| Crystal | Symmetry | Case | Method | Remark | Result | measured |
|---|---|---|---|---|---|---|
| BaAlGe | P-6m2, No. 187 | - | PBEsol | - | electronic density of states near the Fermi level (within about 0.2 eV) 0.564 states/eV per atom; average electron speed at the Fermi level 4.364 10⁵ m/s; arithmetic mean of the Voigt and Reuss shear moduli 36.32 GPa; Hill-averaged Young's modulus 86.89 GPa; elastic stiffness constant C11 108.8 GPa; elastic stiffness constant C12 30.32 GPa | - |
| iron tetrafluoride (FeF4) | P21212, No. 18 | - | r2SCAN+U | - | saturation magnetic polarisation J_s 0.00 T; lowest energy among non-FM spin configurations, referenced to FM -3.9 meV per magnetic atom | - |
| TiMoCu2 | P-6m2, No. 187 | - | r2SCAN+rVV10 | doubtful | average electron speed at the Fermi level 3.106 10⁵ m/s | - |
| B1 calcium selenide | - | +3% uniaxial deformation along [001] | HSE06 | - | computed direct gap E_g,dir 3.978 eV | unstrained CaSe (Fm-3m): smallest direct gap = 4.9 eV |
| melilite-type Sr2MnGe2O7 | - | - | r²SCAN | - | computed lowest direct bandgap 1.83 eV | band gap = 3.5 eV (powder, diffuse reflectance) |
| orthorhombic nickel monosilicide | Pnma, No. 62 | 20 GPa | PBEsol | - | lowest zone-centre optic mode frequency (negative when imaginary) 180.4 cm⁻¹ | - |
| IrRh3Al4 | Im-3m | - | PET-OMAD-S (machine-learned potential) | - | atomic volume 13 Å³/atom | - |
| InGaN2 | P-4m2, No. 115 | - | PBEsol | - | elastic stiffness constant C33 220.3 GPa; elastic stiffness constant C44 104.4 GPa; Voigt-Reuss-Hill Poisson ratio ν_VRH 0.301; Vickers hardness (empirical model) 11.07 GPa; polycrystalline longitudinal sound velocity 6.220 km s⁻¹; shear sound speed (polycrystalline) 3.321 km s⁻¹ | - |
| Cu2CdTiSe4 | I-42m, No. 121 | - | r²SCAN | - | high-frequency dielectric constant 10.70 | - |
| GeSi3 | Fmm2, No. 42 | +1% uniaxial deformation along [100] | revPBE | - | computed band gap 0.3 eV | - |
| cadmium sulphide (CdS) | P63mc, No. 186 | - | HSE06@PBE | - | computed band gap 2.0 eV | CdS (phase not stated): band gap = 2.4 eV (direct, bulk) |
| NiMnIn2O6 | P21/c | - | r2SCAN+U | - | density 7.00 g/cc; formation energy ΔE_cp relative to the most competing phases 43 meV/atom | - |
| CsCl-type RhIn | Pm-3m | - | PBEsol | - | atomic volume 16 Å³/atom | volume = 16.32 Å³/atom (diffraction) |
| scheelite-type lutetium orthovanadate | I41/a, No. 88 | (001) face, d_slab = 5.5 Å | r²SCAN | - | computed band gap 3.4 eV | bulk LuVO4 (I41/amd): band gap = 3.87 eV (luminescence excitation spectra) |
| CsTlPo2 | I4/mcm, No. 140 | - | HSE06 | - | computed lowest direct bandgap 1.06 eV | - |
| alpha-sodium hydroxide | Cmcm, No. 63 | - | the Bethe-Salpeter equation (on r2SCAN's bands) | - | E_b^BSE (lowest singlet exciton) 1.327 eV; energy of the first bright exciton relative to the lowest singlet exciton 0.000 meV; energy of the first non-dark singlet exciton relative to the lowest singlet 0.000 meV; total oscillator strength density of the lowest-lying bright exciton 1.85 per nm³; lowest bright exciton oscillator strength for optimally polarised light 5.6 per nm³; exciton singlet–triplet splitting 243.9 meV | - |
| NaTlSe | P4/nmm, No. 129 | - | r²SCAN | - | highest hole effective mass in any crystal direction 1.27 m₀; density of states effective mass of holes m_dh 6.05 m₀; VB1–VB2 splitting at the VBM 0.35 eV; smallest separation ΔE_min to the next band for near-edge hole states 0.00 eV | - |
| Ba3Sc2O5I2 | I4/mmm, No. 139 | - | r2SCAN+rVV10 | - | stabilisation energy of the self-trapped hole relative to the delocalised hole 0.31 eV; separation between the STH level and the top of the valence band 1.13 eV | - |
| Cs3Au3Sb2 | R-3m, No. 166 | - | r²SCAN | - | computed E_P at the smallest direct gap 0.95 eV | - |
| antiperovskite MnFe3N | - | - | r²SCAN | - | density 7.00 g/cc; formation energy ΔE_cp relative to the most competing phases 158 meV/atom; E_coh 4.48 eV/atom; total DOS at the Fermi energy 0.59 per eV per atom | - |
| Y2ScP3 | P-3m1, No. 164 | - | r²SCAN | - | density 4.06 g/cc; formation energy ΔE_cp relative to the most competing phases 19 meV/atom; E_coh 5.53 eV/atom; total DOS at the Fermi energy 0.09 per eV per atom | - |
| HfSn3O8 | P2/m | - | PBEsol | - | atomic volume 12 Å³/atom | - |
| Ba2OTe | P4/nmm, No. 129 | - | HSE06 | - | computed band gap 2.6 eV | optical gap = 3.0 eV (approximate value) |
| CaPdCu2Be2 | Imma, No. 74 | ISPIN = 1 | r²SCAN | - | heat of formation -0.3 eV/atom | - |
| rutile SnO2 | P42/mnm | (001) surface, 8.0 Å film | PBEsol | - | surface energy 2.1 J m-2 | - |
| rock-salt SrS | Fm-3m | +1.5% shear strain between [001] and [110] | PBEsol | - | Voigt-Reuss-Hill Poisson ratio ν_VRH 0.233; polycrystalline longitudinal sound velocity 5.157 km s⁻¹; shear sound speed (polycrystalline) 3.042 km s⁻¹; Debye temperature Θ_D from the average sound velocity 336.3 K | - |
| MnF3 | P21/c | - | r2SCAN+U | - | atomic volume 13 Å³/atom | MnF3 (C2/c): volume = 12.55 Å³/atom (diffraction) |
| HfTiN2 | R3m, No. 160 | - | PET-MAD-S 1.6 (machine-learned potential) | - | elastic stiffness constant C44 72.34 GPa; Voigt-Reuss-Hill Poisson ratio ν_VRH 0.320; polycrystalline longitudinal sound velocity 6.040 km s⁻¹; shear sound speed (polycrystalline) 3.111 km s⁻¹; Debye temperature Θ_D from the average sound velocity 437.6 K | - |
| GdIrB4 | Cmmm | - | r²SCAN | - | magnetic moment 0.0 μB per atom | - |
| SrGaAlO4 | P21 | - | r²SCAN | - | density 4.19 g/cc | - |
| Mg2AlB2 | R-3m | - | r²SCAN | - | magnetic moment 0.0 μB per atom | - |
| Ce2ON2 | P-3m1 | - | r²SCAN | - | density 7.36 g/cc; formation energy ΔE_cp relative to the most competing phases 8 meV/atom; E_coh 6.30 eV/atom | - |